Within LDA, O3-NaRhO2 (R-3m) is found to have a lowest optical phonon at the zone centre (negative if imaginary) of 187.4 cm⁻¹, a mean linear thermal expansion coefficient at 300 K of 10.32 10⁻⁶/K, a mean Grüneisen parameter at 300 K of 1.379, a heat capacity at constant pressure at 300 K of 77.28 J/(mol K) and an entropy at 298.15 K of 67.84 J/(mol K).

Within PET-OMAD-S (machine-learned potential), GaBAs2 (P-4m2, no. 115) is found to have a lowest optical phonon at the zone centre (negative if imaginary) of 106.5 cm⁻¹, a mean linear thermal expansion coefficient at 300 K of 5.755 10⁻⁶/K, a thermal expansion coefficient across the c axis at 300 K of 5.001 10⁻⁶/K, a thermal expansion coefficient along the c axis at 300 K of 7.264 10⁻⁶/K, a mean Grüneisen parameter at 300 K of 0.809 and a heat capacity at constant pressure at 300 K of 84.72 J/(mol K).

AlRhLi2 (F-43m, no. 216) was studied in PET-OMAD-S (machine-learned potential), where its lowest optical phonon at the zone centre (negative if imaginary) equals 234.5 cm⁻¹, its mean linear thermal expansion coefficient at 300 K equals 13.60 10⁻⁶/K, its mean Grüneisen parameter at 300 K equals 1.291, its heat capacity at constant pressure at 300 K equals 85.44 J/(mol K) and its entropy at 298.15 K equals 91.92 J/(mol K).

Within PET-OMAD-S (machine-learned potential), ZnHgS2 (P3m1, no. 156) is found to have a lowest optical phonon at the zone centre (negative if imaginary) of 40.01 cm⁻¹, a mean linear thermal expansion coefficient at 300 K of 4.298 10⁻⁶/K, a thermal expansion coefficient across the c axis at 300 K of 4.685 10⁻⁶/K, a thermal expansion coefficient along the c axis at 300 K of 3.524 10⁻⁶/K, a mean Grüneisen parameter at 300 K of 0.478 and a heat capacity at constant pressure at 300 K of 92.52 J/(mol K).

Within PBEsol, ilmenite-type magnesium metatitanate (MgTiO3) (2.5 GPa) is found to have a lowest optical phonon at the zone centre (negative if imaginary) of 227.4 cm⁻¹, a mean linear thermal expansion coefficient at 300 K of 7.312 10⁻⁶/K, a mean Grüneisen parameter at 300 K of 1.337, a heat capacity at constant pressure at 300 K of 91.80 J/(mol K) and an entropy at 298.15 K of 73.35 J/(mol K). In experiments on MgTiO3 (R-3) at ambient pressure, the linear thermal expansion coefficient is 9.2 10⁻⁶/K (313 to 673 K, commercial dielectric ceramic grade) and the heat capacity is 91.88 J/(mol K) (298 K). In experiments on MgTiO3 (geikelite, R-3) at ambient pressure, the standard entropy is 74.6 J/(mol K) (298.15 K).

Within PBEsol, hcp Sc (P63/mmc) (at 4 GPa) is found to have a lowest optical phonon at the zone centre (negative if imaginary) of 141.8 cm⁻¹, a mean linear thermal expansion coefficient at 300 K of 6.349 10⁻⁶/K, a mean Grüneisen parameter at 300 K of 0.725, a heat capacity at constant pressure at 300 K of 24.80 J/(mol K) and an entropy at 298.15 K of 32.76 J/(mol K). Experiment gives Sc (hcp (α), P63/mmc) at ambient pressure a linear thermal expansion coefficient of 10.26 10⁻⁶/K (298 K, average over directions) and a Grüneisen parameter of 1.16 (298 K). Experiment gives Sc (hcp, P63/mmc) at ambient pressure a heat capacity of 25.6 J/(mol K). Experiment gives Sc (hexagonal, P63/mmc) at ambient pressure a standard entropy of 34.8 J/(mol K) (298 K).

hexagonal-diamond germanium (Ge) (P63/mmc, no. 194) was studied in PET-OMAD-S (machine-learned potential), where its lowest optical phonon at the zone centre (negative if imaginary) equals 59.31 cm⁻¹, its mean linear thermal expansion coefficient at 300 K equals 12.85 10⁻⁶/K, its thermal expansion coefficient across the c axis at 300 K equals 16.43 10⁻⁶/K, its thermal expansion coefficient along the c axis at 300 K equals 5.710 10⁻⁶/K, its mean Grüneisen parameter at 300 K equals 1.377 and its heat capacity at constant pressure at 300 K equals 23.57 J/(mol K). Experiment gives Ge (Fd-3m) a linear thermal expansion coefficient of 6.1 10⁻⁶/K (273 to 373 K), a linear thermal expansion coefficient of 5.7 10⁻⁶/K (300 K), a linear thermal expansion coefficient of 5.75 10⁻⁶/K (300 K, handbook value), a Grüneisen parameter of 0.72 (at normal volume (V/V0 = 1)) and a heat capacity of 22.5 J/(mol K) (historical 1886 measurement).

Within PBEsol, antiperovskite ZnCNi3 is found to have a lowest optical phonon at the zone centre (negative if imaginary) of 148.4 cm⁻¹, a mean linear thermal expansion coefficient at 300 K of 9.218 10⁻⁶/K, a mean Grüneisen parameter at 300 K of 1.754, a heat capacity at constant pressure at 300 K of 109.10 J/(mol K) and an entropy at 298.15 K of 151.10 J/(mol K).

MoNiAl2 (Fm-3m) was studied in PET-OMAD-S (machine-learned potential), where its lowest optical phonon at the zone centre (negative if imaginary) equals 177.2 cm⁻¹, its mean linear thermal expansion coefficient at 300 K equals 11.57 10⁻⁶/K, its mean Grüneisen parameter at 300 K equals 1.995, its heat capacity at constant pressure at 300 K equals 91.56 J/(mol K) and its entropy at 298.15 K equals 112.36 J/(mol K).

AlB2-type niobium diboride (NbB2) (P6/mmm, no. 191) (4 GPa) was studied in PBEsol, where its lowest optical phonon at the zone centre (negative if imaginary) equals 445.9 cm⁻¹, its mean linear thermal expansion coefficient at 300 K equals 5.222 10⁻⁶/K, its thermal expansion coefficient across the c axis at 300 K equals 2.766 10⁻⁶/K, its thermal expansion coefficient along the c axis at 300 K equals 10.14 10⁻⁶/K, its mean Grüneisen parameter at 300 K equals 1.669 and its heat capacity at constant pressure at 300 K equals 48.81 J/(mol K). Measurements on NbB2 (P6/mmm) at ambient pressure find a linear thermal expansion coefficient of 8 10⁻⁶/K (300 to 1300 K), a linear thermal expansion coefficient of 5.51 10⁻⁶/K (polycrystal, in the basal plane, 298 to 1023 K, high-temperature X-ray diffraction) and a linear thermal expansion coefficient of 8.5 10⁻⁶/K (powder, along c, 300 K, high-temperature X-ray diffraction). Measurements on NbB2 (hexagonal, P6/mmm) at ambient pressure find a heat capacity of 48 J/(mol K).

delafossite copper(I) aluminate (CuAlO2) (R-3m, no. 166) was studied in PBEsol, where its lowest optical phonon at the zone centre (negative if imaginary) equals 154.8 cm⁻¹, its mean linear thermal expansion coefficient at 300 K equals 6.587 10⁻⁶/K, its thermal expansion coefficient across the c axis at 300 K equals 9.088 10⁻⁶/K, its thermal expansion coefficient along the c axis at 300 K equals 1.584 10⁻⁶/K, its mean Grüneisen parameter at 300 K equals 1.159 and its heat capacity at constant pressure at 300 K equals 71.36 J/(mol K). As measured, it has a linear thermal expansion coefficient of 11 10⁻⁶/K (delafossite, along a) and a linear thermal expansion coefficient of 4.1 10⁻⁶/K (delafossite, along c, 298 to 1273 K).

L12 Cu3Au was studied in PBEsol, where its lowest optical phonon at the zone centre (negative if imaginary) equals 126.6 cm⁻¹, its mean linear thermal expansion coefficient at 300 K equals 13.66 10⁻⁶/K, its mean Grüneisen parameter at 300 K equals 2.254, its heat capacity at constant pressure at 300 K equals 98.60 J/(mol K) and its entropy at 298.15 K equals 142.88 J/(mol K). Measurements on it find a linear thermal expansion coefficient of 15.9 10⁻⁶/K (Cu3Au I, ordered, 293 K), a heat capacity of 24.5 J/(mol K) for Cu0.75Au0.25 (298.15 K, isothermal calorimetry) and a standard entropy of 37.15 J/(mol K) for Cu0.75Au0.25 (S(298.15 K) - S(0) from isothermal calorimetry).

HgCdSSe (P3m1, no. 156) was studied in PBEsol, where its lowest optical phonon at the zone centre (negative if imaginary) equals 27.09 cm⁻¹, its mean linear thermal expansion coefficient at 300 K equals 3.548 10⁻⁶/K, its thermal expansion coefficient across the c axis at 300 K equals 3.542 10⁻⁶/K, its thermal expansion coefficient along the c axis at 300 K equals 3.560 10⁻⁶/K, its mean Grüneisen parameter at 300 K equals 0.401 and its heat capacity at constant pressure at 300 K equals 95.24 J/(mol K).

Within PBEsol, InAl3P4 (R3m) is found to have a lowest optical phonon at the zone centre (negative if imaginary) of 54.84 cm⁻¹, a mean linear thermal expansion coefficient at 300 K of 3.422 10⁻⁶/K, a mean Grüneisen parameter at 300 K of 0.510, a heat capacity at constant pressure at 300 K of 169.92 J/(mol K) and an entropy at 298.15 K of 190.08 J/(mol K).

Within PBEsol, Ti2CN (P4/mmm, no. 123) is found to have a lowest optical phonon at the zone centre (negative if imaginary) of 298.3 cm⁻¹, a mean linear thermal expansion coefficient at 300 K of 6.216 10⁻⁶/K, a thermal expansion coefficient across the c axis at 300 K of 6.236 10⁻⁶/K, a thermal expansion coefficient along the c axis at 300 K of 6.175 10⁻⁶/K, a mean Grüneisen parameter at 300 K of 1.732 and a heat capacity at constant pressure at 300 K of 71.36 J/(mol K). In the lab, TiC0.5N0.5 (alloy, Fm-3m) shows a linear thermal expansion coefficient of 8.8 10⁻⁶/K (298 to 1273 K, high-temperature powder XRD).

Within PET-OMAD-S (machine-learned potential), AgAu (P4/mmm, no. 123) is found to have a lowest optical phonon at the zone centre (negative if imaginary) of 99.04 cm⁻¹, a mean linear thermal expansion coefficient at 300 K of 14.18 10⁻⁶/K, a mean Grüneisen parameter at 300 K of 2.370, a heat capacity at constant pressure at 300 K of 50.24 J/(mol K) and an entropy at 298.15 K of 88.36 J/(mol K). Experimentally, Au0.5Ag0.5 (alloy, Fm-3m) has a linear thermal expansion coefficient of 16.4 10⁻⁶/K (273 to 373 K, weighing in water at several temperatures).

Within PBEsol, LaKTe2 (R-3m, no. 166) is found to have a lowest optical phonon at the zone centre (negative if imaginary) of 87.80 cm⁻¹, a mean linear thermal expansion coefficient at 300 K of 18.35 10⁻⁶/K, a mean Grüneisen parameter at 300 K of 1.346, a heat capacity at constant pressure at 300 K of 100.12 J/(mol K) and an entropy at 298.15 K of 186.80 J/(mol K).

Within PBEsol, CaGaGeH (P3m1) is found to have a lowest optical phonon at the zone centre (negative if imaginary) of 149.5 cm⁻¹, a mean linear thermal expansion coefficient at 300 K of 15.85 10⁻⁶/K, a thermal expansion coefficient across the c axis at 300 K of 11.46 10⁻⁶/K, a thermal expansion coefficient along the c axis at 300 K of 24.62 10⁻⁶/K, a mean Grüneisen parameter at 300 K of 1.295 and a heat capacity at constant pressure at 300 K of 79.04 J/(mol K).

Al2InP2Sb (I-4m2, no. 119) was studied in PBEsol, where its lowest optical phonon at the zone centre (negative if imaginary) equals 66.26 cm⁻¹, its mean linear thermal expansion coefficient at 300 K equals 3.828 10⁻⁶/K, its mean Grüneisen parameter at 300 K equals 0.520, its heat capacity at constant pressure at 300 K equals 133.02 J/(mol K) and its entropy at 298.15 K equals 174.42 J/(mol K).

WRuN (P4/nmm) was studied in PBEsol, where its lowest optical phonon at the zone centre (negative if imaginary) equals 83.27 cm⁻¹, its mean linear thermal expansion coefficient at 300 K equals 6.451 10⁻⁶/K, its mean Grüneisen parameter at 300 K equals 2.261, its heat capacity at constant pressure at 300 K equals 63.57 J/(mol K) and its entropy at 298.15 K equals 75.12 J/(mol K).

Ca3Bi2 (calcium bismuthide) (P-3m1, no. 164) was studied in PBEsol, where its lowest optical phonon at the zone centre (negative if imaginary) equals 60.72 cm⁻¹, its mean linear thermal expansion coefficient at 300 K equals 19.69 10⁻⁶/K, its mean Grüneisen parameter at 300 K equals 1.538, its heat capacity at constant pressure at 300 K equals 124.40 J/(mol K) and its entropy at 298.15 K equals 219.05 J/(mol K).

Within PET-OMAD-S (machine-learned potential), HgCs2O2 (I4/mmm, no. 139) is found to have a lowest optical phonon at the zone centre (negative if imaginary) of 50.32 cm⁻¹, a mean linear thermal expansion coefficient at 300 K of 28.20 10⁻⁶/K, a thermal expansion coefficient across the c axis at 300 K of 38.91 10⁻⁶/K, a thermal expansion coefficient along the c axis at 300 K of 6.771 10⁻⁶/K, a mean Grüneisen parameter at 300 K of 1.360 and a heat capacity at constant pressure at 300 K of 118.05 J/(mol K).

L12 Pd3Lu was studied in PET-OMAD-S (machine-learned potential), where its lowest optical phonon at the zone centre (negative if imaginary) equals 119.4 cm⁻¹, its mean linear thermal expansion coefficient at 300 K equals 8.024 10⁻⁶/K, its mean Grüneisen parameter at 300 K equals 1.488, its heat capacity at constant pressure at 300 K equals 98.20 J/(mol K) and its entropy at 298.15 K equals 164.52 J/(mol K).

SrCuP (P63/mmc) was studied in PBEsol, where its lowest optical phonon at the zone centre (negative if imaginary) equals 93.26 cm⁻¹, its mean linear thermal expansion coefficient at 300 K equals 13.27 10⁻⁶/K, its mean Grüneisen parameter at 300 K equals 1.478, its heat capacity at constant pressure at 300 K equals 71.70 J/(mol K) and its entropy at 298.15 K equals 99.09 J/(mol K).

C15 HfNi2 (Fd-3m) was studied in PBEsol, where its lowest optical phonon at the zone centre (negative if imaginary) equals 88.06 cm⁻¹, its mean linear thermal expansion coefficient at 300 K equals 12.51 10⁻⁶/K, its mean Grüneisen parameter at 300 K equals 2.463, its heat capacity at constant pressure at 300 K equals 73.68 J/(mol K) and its entropy at 298.15 K equals 107.40 J/(mol K).

Within PET-OMAD-S (machine-learned potential), Cu2LiSi (Fm-3m, no. 225) is found to have a lowest optical phonon at the zone centre (negative if imaginary) of 130.9 cm⁻¹, a mean linear thermal expansion coefficient at 300 K of 19.83 10⁻⁶/K, a mean Grüneisen parameter at 300 K of 2.036, a heat capacity at constant pressure at 300 K of 90.52 J/(mol K) and an entropy at 298.15 K of 111.12 J/(mol K).

RuTaN (P4/nmm, no. 129) was studied in PET-OMAD-S (machine-learned potential), where its lowest optical phonon at the zone centre (negative if imaginary) equals 61.86 cm⁻¹, its mean linear thermal expansion coefficient at 300 K equals 5.618 10⁻⁶/K, its mean Grüneisen parameter at 300 K equals 1.735, its heat capacity at constant pressure at 300 K equals 62.07 J/(mol K) and its entropy at 298.15 K equals 75.33 J/(mol K).

Within PBEsol, zircon-type ZrSiO4 is found to have a lowest optical phonon at the zone centre (negative if imaginary) of 127.3 cm⁻¹, a mean linear thermal expansion coefficient at 300 K of 2.740 10⁻⁶/K, a mean Grüneisen parameter at 300 K of 0.703, a heat capacity at constant pressure at 300 K of 100.98 J/(mol K) and an entropy at 298.15 K of 86.34 J/(mol K). In experiments on ZrSiO4 (I41/amd), the linear thermal expansion coefficient is 4.1 10⁻⁶/K (zircon), the Grüneisen parameter is 0.99 (zircon, from thermal expansion, bulk modulus and specific heat, from elastic constants), the heat capacity is 98.4 J/(mol K) (zircon, 298 K) and the standard entropy is 84.03 J/(mol K) (zircon, 298 K).

Cu3Pt2 (P-3m1, no. 164) was studied in PBEsol, where its lowest optical phonon at the zone centre (negative if imaginary) equals 95.69 cm⁻¹, its mean linear thermal expansion coefficient at 300 K equals 8.213 10⁻⁶/K, its mean Grüneisen parameter at 300 K equals 1.523, its heat capacity at constant pressure at 300 K equals 122.55 J/(mol K) and its entropy at 298.15 K equals 196.15 J/(mol K).

Within PBEsol, Ca2PI (R-3m) is found to have a lowest optical phonon at the zone centre (negative if imaginary) of 70.63 cm⁻¹, a mean linear thermal expansion coefficient at 300 K of 18.27 10⁻⁶/K, a thermal expansion coefficient across the c axis at 300 K of 15.76 10⁻⁶/K, a thermal expansion coefficient along the c axis at 300 K of 23.29 10⁻⁶/K, a mean Grüneisen parameter at 300 K of 1.461 and a heat capacity at constant pressure at 300 K of 96.48 J/(mol K).

Within PET-OMAD-S (machine-learned potential), AlB2-type VB2 (P6/mmm) (at 15 GPa) is found to have a lowest optical phonon at the zone centre (negative if imaginary) of 510.4 cm⁻¹, a mean linear thermal expansion coefficient at 300 K of 5.326 10⁻⁶/K, a thermal expansion coefficient across the c axis at 300 K of 6.500 10⁻⁶/K, a thermal expansion coefficient along the c axis at 300 K of 2.978 10⁻⁶/K, a mean Grüneisen parameter at 300 K of 1.525 and a heat capacity at constant pressure at 300 K of 43.26 J/(mol K). When VB2 (AlB2 type, P6/mmm) at ambient pressure is measured, the heat capacity is 46.98 J/(mol K). When VB2 (P6/mmm) at ambient pressure is measured, the linear thermal expansion coefficient is 7.6 10⁻⁶/K (300 to 1300 K), the linear thermal expansion coefficient is 4.7 10⁻⁶/K (in the basal plane, 300 K, high-temperature X-ray powder diffraction) and the linear thermal expansion coefficient is 7.6 10⁻⁶/K.

Within PBEsol, SrAuSb (P63/mmc) is found to have a lowest optical phonon at the zone centre (negative if imaginary) of 23.27 cm⁻¹, a mean linear thermal expansion coefficient at 300 K of 14.65 10⁻⁶/K, a thermal expansion coefficient across the c axis at 300 K of 11.61 10⁻⁶/K, a thermal expansion coefficient along the c axis at 300 K of 20.72 10⁻⁶/K, a mean Grüneisen parameter at 300 K of 1.429 and a heat capacity at constant pressure at 300 K of 74.67 J/(mol K).